Calculated properties

Crystal  Symmetry  System  Functional  Remark  Result  expt.
rock salt lithium chloride  No. 225  +3.6% biaxial strain parallel to (001)  PET-OMat-S (machine-learned potential)  -  energy relative to the unstrained cell 6.275 meV/atom; mean in-plane stress, positive in tension 1.492 GPa  -
orthorhombic uranium titanium oxide UTiO₅  No. 57  (1 0 1) surface plane  HSE06, with the vacuum from r2SCAN+rVV10  -  surface ionisation energy by HSE06 7.48 eV; surface electron affinity by HSE06 at the most stable face 4.74 eV  -
trigonal BaAlSiH  No. 156  -  HSE06  -  calculated band gap 1.21 eV  -
tetragonal lithium magnesium aluminum arsenide LiMgAlAs₂  No. 115  -  HSE06  -  calculated least direct gap 1.51 eV  -
cubic Mn₃Al intermetallic  No. 221  -  r²SCAN  -  volume 14.1 Å³/atom  -
trigonal thallium hafnium selenide TlHfSe₂  No. 156  (0001) surface plane  r2SCAN+rVV10  -  surface energy 0.29 J/m2  -
A15 V3Si  Pm-3n  on the lattice of V3Co  r²SCAN  -  density of states within about 0.2 eV of the Fermi level 1.393 states/eV per atom  -
B2 rubidium chloride  -  -  r2SCAN+U+rVV10  -  net magnetic moment 0.00 μB/atom  -
W2CSi  P-6m2  -  PET-OMAD-S (machine-learned potential)  -  bulk modulus 281 GPa  -
trigonal ordered Na₀.₅Li₀.₅Ti₂O₃  No. 164  superlattice with 2/2 periodicity  revPBE  doubtful: the average over energy may be far from the value at the Fermi level itself, and can even change the other way  density of states within about 0.4 eV of the Fermi level 0.348 states/eV per atom  -
rocksaline MgMoN₂  -  +1% biaxial strain parallel to (0001)  HSE06@PBE  -  calculated smallest direct gap 2.256 eV  -
CsHgCl3  P4/mmm  -  r2SCAN+rVV10  -  formation energy -1.49 eV/atom  -
In5GaTe3Se3  Cm  sheet, 1 layer  r2SCAN+D3(BJ)  -  cleavage energy 0.24 J/m2  -
fluorite-type PtAl2  Fm-3m  +4.5% biaxial strain in the (110) plane  r²SCAN  -  density of states within about 0.2 eV of the Fermi level 0.385 states/eV per atom; mean Fermi velocity 9.874 10⁵ m/s; mean in-plane stress, positive in tension 5.466 GPa  -
Nb3TaN4  P-6m2  -  r²SCAN  without LO-TO splitting  highest zone-center phonon frequency 674 cm-1  -
orthorhombic strontium chloride  No. 58  -  GW (G₀W₀@PBE)  -  calculated smallest direct gap 7.929 eV  SrCl2 (Fm-3m): band gap = 7.5 eV (Cl K and L2)
orthorhombic indium monosulfide  No. 62  -  r2SCAN+rVV10  -  density 4.70 g/cm³; cohesive energy 3.55 eV/atom  InS (orthorhombic, Pnnm): density = 5.2 g/cm³ (298 K)
rhombohedral zirconium vanadium hydride ZrV₂H₃  No. 166  -  r²SCAN  -  density 5.66 g/cm³; energy above competing phases 55 meV/atom; cohesive energy 4.03 eV/atom; states at Fermi level 0.32 per eV per atom  -
tetragonal NH₄AgMoS₄  No. 82  -  r2SCAN+rVV10  -  volume 16.4 Å³/atom  -
SrAl2Ge2  P-3m1  on the lattice of SrAl2Si2  WC  -  density of states within about 0.2 eV of the Fermi level 0.118 states/eV per atom  -
triclinic bismuth rhenium oxide Bi₄Re₂O₁₃  No. 2  -  r2SCAN+rVV10  without LO-TO splitting  highest zone-center phonon frequency 1008 cm-1  -
zinc blende beryllium selenide  No. 216  under an applied pressure of 12 GPa  PET-OMat-S (machine-learned potential)  -  volume 15.3 Å³/atom  -
layered α-lithium aluminum oxide  -  -  PET-MAD-S 1.6 (machine-learned potential)  -  volume 7.9 Å³/atom  LiAlO2 (P41212): volume = 10.43 Å³/atom (345 K, diffraction)
monoclinic Li₇N₂F  No. 8  -  r²SCAN  -  net magnetic moment 0.00 μB/atom  -
monoclinic Sm₂(OH)₃F₃  No. 6  -  vdW-DF-cx  -  volume 10.8 Å³/atom  -
4H polytype of SiC containing 10^18.8 Al dopant atoms/cm³ after growth at 1700 °C in a 10^−1 bar hydrogen ambient with anion share 1  -  -  HSE06 defect energies in mass action  hydrogen from H2 or its compound with the anion, whichever gives it the lower chemical potential  log10 of the holes per cm³ 17.65; log10 of the compensating charge per cm³ 13.94; supersaturation -0.618 eV  -
anti-NiAs-type niobium nitride  -  -  PET-MAD-S 1.6 (machine-learned potential)  -  lowest optical phonon at the zone centre (negative if imaginary) 174.8 cm⁻¹  -
tetragonal ordered Sc₀.₅In₀.₅N  No. 123  under an applied pressure of 3 GPa  SCAN  -  mean electron effective mass 0.14 m_e  -
Li4Mn5O9  C2/m  -  r2SCAN+U  -  density 4.47 g/cm³; energy above competing phases 77 meV/atom; states at Fermi level 0.04 per eV per atom  -
tetragonal cesium silver antimony iodide  No. 87  -  r2SCAN+rVV10  -  formation energy -0.95 eV/atom  -
antifluorite Li2S  Fm-3m  -  PBEsol  -  lattice constant a 5.654 Å; density 1.688 g/cm³; mean distance to the nearest neighbour 2.448 Å; mean distance from S to its 8 nearest neighbours 2.448 Å  a = 5.719 Å (fluorite), density = 1.66 g/cm³
monoclinic lithium yttrium silver sulfide LiY₂AgS₄  No. 12  temperature: 300  self-consistent phonons (a learned potential corrected by PBEsol, on DFT's structure as the potential relaxed it when warm)  -  lowest static frequency in the superlattice at 300 K by SCPH in a potential corrected to PBEsol 15 cm⁻¹; static frequency of the softest mode that doubles the cell at 300 K by SCPH in a potential corrected to PBEsol 17 cm⁻¹; static frequency of the lowest optical mode at Γ at 300 K by SCPH in a potential corrected to PBEsol 26 cm⁻¹; static frequency of the lowest optical mode at Γ, if it's polar, at 300 K by SCPH in a potential corrected to PBEsol 26 cm⁻¹; anharmonicity σ, with zero-point motion, at 300 K by SCPH in a potential corrected to PBEsol 0.34; volume at 300 K by SCPH in a potential corrected to PBEsol 20.35 Å³ per atom  -